{"formula": "Au4Ag4Si", "sg": "I4/mmm", "xc": "MACE-MPA-0 (machine-learned potential)", "remark": "doubtful: it relaxed to a cell whose proportions differ from the given one's by over 8%", "elastic constant C44 [GPa]": 33.80, "Poisson's ratio (Hill average)": 0.428, "longitudinal speed of sound in a polycrystal [km/s]": 3.061, "transverse speed of sound in a polycrystal [km/s]": 1.085, "elastic Debye temperature [K]": 140.9}
{"formula": "Fe3CuN", "sg": "Pm-3m", "xc": "DFT (r2SCAN)", "elastic constant C44 [GPa]": 29.52, "largest spin moment on one atom [μB]": 2.614, "Poisson's ratio (Hill average)": 0.385, "longitudinal speed of sound in a polycrystal [km/s]": 5.870, "transverse speed of sound in a polycrystal [km/s]": 2.539, "elastic Debye temperature [K]": 385.5}
{"formula": "MgMnPd4Au2N2", "sg": "I4/mmm", "xc": "PET-OMat-S (machine-learned potential)", "remark": "not the ground state", "elastic constant C44 [GPa]": 46.08, "Poisson's ratio (Hill average)": 0.350}
{"formula": "tetragonal tungsten indium silicide W2InSi3", "sg": "P4mm", "xc": "PET-OMat-S (machine-learned potential)", "elastic constant C44 [GPa]": 121.8, "Poisson's ratio (Hill average)": 0.217, "longitudinal speed of sound in a polycrystal [km/s]": 5.444, "transverse speed of sound in a polycrystal [km/s]": 3.273, "elastic Debye temperature [K]": 433.0}
{"formula": "2H-gallium monophosphide", "expt.": "GaP (F-43m): Poisson's ratio = 0.31 (single crystal), Knoop hardness = 8.24 GPa, longitudinal speed of sound = 6.33 km/s, transverse speed of sound = 3.75 km/s; GaP (zincblende, F-43m): Debye temperature = 450 K (0 K)", "xc": "GFN1-xTB (tight binding)", "elastic constant C44 [GPa]": 32.16, "Poisson's ratio (Hill average)": 0.262, "Vickers hardness (empirical estimate) [GPa]": 5.910, "longitudinal speed of sound in a polycrystal [km/s]": 5.717, "transverse speed of sound in a polycrystal [km/s]": 3.248, "elastic Debye temperature [K]": 380.6}
{"formula": "Ca4PbTe5", "sg": "I4/mmm", "xc": "PET-MAD-S 1.6 (machine-learned potential)", "elastic constant C44 [GPa]": 18.21, "Poisson's ratio (Hill average)": 0.243, "longitudinal speed of sound in a polycrystal [km/s]": 3.833, "transverse speed of sound in a polycrystal [km/s]": 2.233, "elastic Debye temperature [K]": 229.8}
{"formula": "hexagonal strontium monoxide (SrO)", "sg": "P63/mmc", "expt.": "SrO (Fm-3m): Poisson's ratio = 0.235 (isotropic average of measured elastic constants); SrO (rock salt, Fm-3m): longitudinal speed of sound = 5.817 km/s (single crystal, 298 K, Hill average from single-crystal constants, ultrasonic pulse), transverse speed of sound = 3.43 km/s (polycrystal), Debye temperature = 438.1 K (298 K, from elastic constants, Hill average of single-crystal elastic constants, ultrasonic pulse)", "xc": "PET-OMAD-S (machine-learned potential)", "elastic constant C44 [GPa]": 35.96, "Poisson's ratio (Hill average)": 0.264, "longitudinal speed of sound in a polycrystal [km/s]": 5.403, "transverse speed of sound in a polycrystal [km/s]": 3.059, "elastic Debye temperature [K]": 397.5}
{"formula": "layered perovskite dipotassium manganese tetrafluoride", "xc": "SevenNet-0 (machine-learned potential)", "elastic constant C44 [GPa]": 9.20, "Poisson's ratio (Hill average)": 0.317, "longitudinal speed of sound in a polycrystal [km/s]": 4.433, "transverse speed of sound in a polycrystal [km/s]": 2.295, "elastic Debye temperature [K]": 295.5}
{"formula": "tetragonal gallium indium arsenide Ga4InAs5", "sg": "I-4m2", "xc": "DFT (PBEsol)", "elastic constant C44 [GPa]": 48.65, "Poisson's ratio (Hill average)": 0.255, "Vickers hardness (empirical estimate) [GPa]": 5.813, "longitudinal speed of sound in a polycrystal [km/s]": 4.665, "transverse speed of sound in a polycrystal [km/s]": 2.675, "elastic Debye temperature [K]": 307.9}
{"formula": "tetragonal Sc3MoCo4 intermetallic", "sg": "P4/mmm", "xc": "SevenNet-0 (machine-learned potential)", "elastic constant C44 [GPa]": 34.70, "Poisson's ratio (Hill average)": 0.423, "longitudinal speed of sound in a polycrystal [km/s]": 5.109, "transverse speed of sound in a polycrystal [km/s]": 1.869, "elastic Debye temperature [K]": 257.1}
{"formula": "tetragonal Pb4HgS3Se2", "sg": "I4mm", "xc": "PET-OMat-S (machine-learned potential)", "elastic constant C44 [GPa]": 12.60, "Poisson's ratio (Hill average)": 0.270, "longitudinal speed of sound in a polycrystal [km/s]": 2.831, "transverse speed of sound in a polycrystal [km/s]": 1.589, "elastic Debye temperature [K]": 174.8}
{"formula": "rhombohedral CdHg3S2Te2", "sg": "R3m", "xc": "Stillinger-Weber (force field)", "elastic constant C44 [GPa]": 17.66, "Poisson's ratio (Hill average)": 0.341, "longitudinal speed of sound in a polycrystal [km/s]": 3.204, "transverse speed of sound in a polycrystal [km/s]": 1.574, "elastic Debye temperature [K]": 171.1}